Calculated properties

According to GGA-PBEsol, zinc-blende BP in F-43m has a V/N of 11.5 Å³/atom. As measured, it has a volume of 11.68 Å³/atom (diffraction).